Computed values

ScPt (R3̄m, rhombohedral) by PET-OMAD-S (machine-learned potential) => directionally averaged linear coefficient of thermal expansion (CTE) at room temperature 14.83 ppm/°C, average Grüneisen parameter at room temperature 2.666, Cp (300 K) 49.42 J/(mol K), S(298.15 K) 85.90 J/(mol K)
rock-salt NbC (Fm3̄m, cubic) by PET-OMAD-S (machine-learned potential) => directionally averaged linear coefficient of thermal expansion (CTE) at room temperature 9.148 ppm/°C, average Grüneisen parameter at room temperature 2.547, Cp (300 K) 38.68 J/(mol K), S(298.15 K) 41.34 J/(mol K) [measured: linear thermal expansion coefficient = 6.84 10⁻⁶/K (face-centred cubic), heat capacity = 36.9 J/(mol K) (300 K), standard entropy = 34.98 J/(mol K) (single crystal, 298 K)]
rock-salt SrO (Fm3̄m, cubic), at 3 GPa by PET-OMAD-S (machine-learned potential) => directionally averaged linear coefficient of thermal expansion (CTE) at room temperature 12.34 ppm/°C, average Grüneisen parameter at room temperature 1.637, Cp (300 K) 45.58 J/(mol K), S(298.15 K) 54.30 J/(mol K) [measured: SrO (B1, Fm-3m) at ambient pressure: heat capacity = 45.4 J/(mol K) (298 K); SrO (Fm-3m) at ambient pressure: linear thermal expansion coefficient = 13.3 10⁻⁶/K (273 to 1473 K), standard entropy = 54.4 J/(mol K) (298 K); SrO (rock salt, Fm-3m) at ambient pressure: Grüneisen parameter = 1.733 (296 K, thermodynamic, from expansion, bulk modulus and heat capacity)]
NiRuAl₂ (Fm3̄m, cubic) by PET-OMAD-S (machine-learned potential) => directionally averaged linear coefficient of thermal expansion (CTE) at room temperature 9.636 ppm/°C, average Grüneisen parameter at room temperature 1.802, Cp (300 K) 89.28 J/(mol K), S(298.15 K) 95.12 J/(mol K)
Zn4Te3O (P-43m) by DFT (PBEsol) => directionally averaged linear coefficient of thermal expansion (CTE) at room temperature 7.754 ppm/°C, average Grüneisen parameter at room temperature 0.857, Cp (300 K) 190.40 J/(mol K), S(298.15 K) 311.28 J/(mol K)
ZnTe by PET-OMAD-S (machine-learned potential) => directionally averaged linear coefficient of thermal expansion (CTE) at room temperature 8.543 ppm/°C, average Grüneisen parameter at room temperature 0.883, Cp (300 K) 48.36 J/(mol K), S(298.15 K) 81.58 J/(mol K) [measured: linear thermal expansion coefficient = 8.3 10⁻⁶/K, Grüneisen parameter = 0.07 (zincblende, low-temperature limit, from thermal expansion), heat capacity = 51 J/(mol K) (cubic, 300 K), standard entropy = 82.12 J/(mol K) (298 K, from fit to measured heat capacities, calorimetry)]
Ge, at 6 GPa by PET-OMAD-S (machine-learned potential) => directionally averaged linear coefficient of thermal expansion (CTE) at room temperature 2.826 ppm/°C, average Grüneisen parameter at room temperature 0.433, Cp (300 K) 22.85 J/(mol K), S(298.15 K) 31.83 J/(mol K) [measured: Ge (Fd-3m) at ambient pressure: Grüneisen parameter = 0.72 (at normal volume (V/V0 = 1)), heat capacity = 23.2 J/(mol K) (historical 1886 measurement), standard entropy = 31.1 J/(mol K) (298.15 K, evaluated compilation); Ge (cubic, Fd-3m) at ambient pressure: linear thermal expansion coefficient = 6.1 10⁻⁶/K]
cubic LiI by PET-OMAD-S (machine-learned potential) => directionally averaged linear coefficient of thermal expansion (CTE) at room temperature 37.50 ppm/°C, average Grüneisen parameter at room temperature 1.586, Cp (300 K) 50.36 J/(mol K), S(298.15 K) 83.82 J/(mol K) [measured: linear thermal expansion coefficient = 59 10⁻⁶/K (295 K, compiled room-temperature measurements), Grüneisen parameter = 2.19 (NaCl structure, from thermal data), heat capacity = 51.04 J/(mol K) (298 K), standard entropy = 86.8 J/(mol K) (298.15 K, evaluated compilation)]
W by DFT (PBEsol) => directionally averaged linear coefficient of thermal expansion (CTE) at room temperature 4.390 ppm/°C, average Grüneisen parameter at room temperature 1.694, Cp (300 K) 24.21 J/(mol K), S(298.15 K) 32.98 J/(mol K) [measured: linear thermal expansion coefficient = 4.6 10⁻⁶/K (α), Grüneisen parameter = 1.62 (bcc), heat capacity = 24.3 J/(mol K) (bcc, 298.15 K), standard entropy = 32.7 J/(mol K) (298.15 K)]
TaTiC₂ (P4/mmm, tetragonal) by PET-OMAD-S (machine-learned potential) => directionally averaged linear coefficient of thermal expansion (CTE) at room temperature 6.752 ppm/°C, average Grüneisen parameter at room temperature 1.939, Cp (300 K) 71.96 J/(mol K), S(298.15 K) 66.44 J/(mol K)
zinc-blende AlN by PET-OMAD-S (machine-learned potential) => directionally averaged linear coefficient of thermal expansion (CTE) at room temperature 3.205 ppm/°C, average Grüneisen parameter at room temperature 0.766, Cp (300 K) 30.90 J/(mol K), S(298.15 K) 21.14 J/(mol K) [measured: AlN (P63mc): linear thermal expansion coefficient = 4.4 10⁻⁶/K (ceramic, approximate), standard entropy = 20.17 J/(mol K) (298.15 K); AlN (wurtzite, P63mc): heat capacity = 30.6 J/(mol K) (300 K)]
Al3GaSb4 (P-43m) by PET-OMAD-S (machine-learned potential) => directionally averaged linear coefficient of thermal expansion (CTE) at room temperature 4.161 ppm/°C, average Grüneisen parameter at room temperature 0.467, Cp (300 K) 184.40 J/(mol K), S(298.15 K) 273.68 J/(mol K)
NaCl-type ScAs, at 5 GPa by DFT (PBEsol) => directionally averaged linear coefficient of thermal expansion (CTE) at room temperature 8.350 ppm/°C, average Grüneisen parameter at room temperature 1.396, Cp (300 K) 46.46 J/(mol K), S(298.15 K) 56.08 J/(mol K)
Si by PET-OMAD-S (machine-learned potential) => directionally averaged linear coefficient of thermal expansion (CTE) at room temperature 2.056 ppm/°C, average Grüneisen parameter at room temperature 0.327, Cp (300 K) 20.10 J/(mol K), S(298.15 K) 20.09 J/(mol K) [measured: linear thermal expansion coefficient = 2.6 10⁻⁶/K (300 K), Grüneisen parameter = 0.44 (298 K, heat capacity taken from Debye model, expansion and bulk modulus), heat capacity = 19.9 J/(mol K) (300 K, listed as cv), standard entropy = 18.8 J/(mol K) (diamond, 298 K)]
zinc-blende ZnSe (F-43m) by DFT-LDA => directionally averaged linear coefficient of thermal expansion (CTE) at room temperature 6.510 ppm/°C, average Grüneisen parameter at room temperature 0.776, Cp (300 K) 47.32 J/(mol K), S(298.15 K) 70.88 J/(mol K) [measured: linear thermal expansion coefficient = 7 10⁻⁶/K (298 K, approximate value), Grüneisen parameter = 0.75 (high-temperature value, thermal expansion), heat capacity = 49 J/(mol K) (polycrystal, CVD), standard entropy = 16.8 cal/(mol K) (298 K)]
B2 TiRu (Pm-3m) by DFT (PBEsol) => directionally averaged linear coefficient of thermal expansion (CTE) at room temperature 6.347 ppm/°C, average Grüneisen parameter at room temperature 1.660, Cp (300 K) 46.18 J/(mol K), S(298.15 K) 52.14 J/(mol K)
rock-salt TiC (Fm3̄m, cubic) by DFT (PBEsol) => directionally averaged linear coefficient of thermal expansion (CTE) at room temperature 5.491 ppm/°C, average Grüneisen parameter at room temperature 1.542, Cp (300 K) 34.22 J/(mol K), S(298.15 K) 24.18 J/(mol K) [measured: linear thermal expansion coefficient = 7.4 10⁻⁶/K (B1 (NaCl), MC_x), heat capacity = 8.04 cal/(mol K) (293 K), standard entropy = 24 J/(mol K) (NaCl type, 298 K)]
TaP (I41md) by DFT (PBEsol) => directionally averaged linear coefficient of thermal expansion (CTE) at room temperature 4.967 ppm/°C, average Grüneisen parameter at room temperature 1.414, Cp (300 K) 43.32 J/(mol K), S(298.15 K) 48.38 J/(mol K)
NaLi₃H₄ (Pm3̄m, cubic) by DFT (PBE) (remark: doubtful) => directionally averaged linear coefficient of thermal expansion (CTE) at room temperature 45.36 ppm/°C, average Grüneisen parameter at room temperature 1.594, Cp (300 K) 136.24 J/(mol K), S(298.15 K) 112.32 J/(mol K)
AgGaTe2 (I-42d) by DFT (PBEsol) => directionally averaged linear coefficient of thermal expansion (CTE) at room temperature 6.487 ppm/°C, average Grüneisen parameter at room temperature 0.712, Cp (300 K) 96.96 J/(mol K), S(298.15 K) 177.36 J/(mol K) [measured: linear thermal expansion coefficient = 9.12 10⁻⁶/K (chalcopyrite, 301 K, average over axes, X-ray powder diffraction), standard entropy = 186.8 J/(mol K) (298 K, EMF)]
L12 ScAl₃ by PET-OMAD-S (machine-learned potential) => directionally averaged linear coefficient of thermal expansion (CTE) at room temperature 14.95 ppm/°C, average Grüneisen parameter at room temperature 1.690, Cp (300 K) 91.32 J/(mol K), S(298.15 K) 95.64 J/(mol K) [measured: linear thermal expansion coefficient = 16 10⁻⁶/K (polycrystal, 298 to 1173 K, push-rod dilatometry)]
NiRu₂Ga₃ (P3̄m1, trigonal) by PET-OMAD-S (machine-learned potential) => directionally averaged linear coefficient of thermal expansion (CTE) at room temperature 10.99 ppm/°C, average Grüneisen parameter at room temperature 2.144, Cp (300 K) 143.16 J/(mol K), S(298.15 K) 185.40 J/(mol K)
TaTi2B6 (R-3m) by DFT (PBE) => directionally averaged linear coefficient of thermal expansion (CTE) at room temperature 5.077 ppm/°C, average Grüneisen parameter at room temperature 1.416, Cp (300 K) 139.95 J/(mol K), S(298.15 K) 101.25 J/(mol K)
rock-salt MgSe by PET-OMAD-S (machine-learned potential) => directionally averaged linear coefficient of thermal expansion (CTE) at room temperature 19.70 ppm/°C, average Grüneisen parameter at room temperature 1.926, Cp (300 K) 48.76 J/(mol K), S(298.15 K) 67.54 J/(mol K) [measured: heat capacity = 47.98 J/(mol K) (rock salt, 298 K), standard entropy = 62.76 J/(mol K) (rock salt, 298 K)]